Laboratory data

- Ce3Tl (Pm-3m, 4 atoms per cell, diffraction): cell volume (experimental) 125.8 Å³
- LaMg2Ni (Cmcm, 16 atoms per cell): cell volume (experimental) 364.1 Å³
- MnPt3 (Cu3Au type, Pm-3m, 4 atoms per cell, X-ray diffraction): cell volume (experimental) 58.86 Å³
- FeHO2 (Cmc21, 16 atoms per cell, diffraction): cell volume (experimental) 149 Å³
- Ir (fcc, Fm-3m, 4 atoms per cell): cell volume (experimental) 56.53 Å³
- ZrMnSi2 (Immm, Z = 12, diffraction): cell volume (experimental) 706.4 Å³
- SiRh (P21/c, Z = 4, diffraction): cell volume (experimental) 104.3 Å³
- RhPb (CoSn type, P6/mmm, 6 atoms per cell, X-ray diffraction): cell volume (experimental) 123.6 Å³
- LaCoAsO (1111-type tetragonal, P4/nmm, 8 atoms per cell, 300 K, X-ray powder diffraction): cell volume (experimental) 138.7 Å³
- Rb2MnSO4F3 (P21/c, 44 atoms per cell, diffraction): cell volume (experimental) 707.2 Å³
- MnBPbO4 (Pnma, 28 atoms per cell, diffraction): cell volume (experimental) 340.4 Å³
- AcCl3 (Y(OH)3 type, P63/m, 8 atoms per cell): cell volume (experimental) 229.9 Å³
- CsRe3Se4Br2 (P21/c, 40 atoms per cell, diffraction): cell volume (experimental) 1098 Å³
- Bi24Pb2O40 (γ-Bi2O3-like (bcc), I23, 66 atoms per cell, oxygen content 40-δ, powder X-ray diffraction): cell volume (experimental) 1090 Å³
- Zr2SnC (211 MAX phase, P63/mmc, 8 atoms per cell): cell volume (experimental) 142.2 Å³
- Mg2SnO4 (spinel, Fd-3m, Z = 8, slowly cooled): cell volume (experimental) 644.5 Å³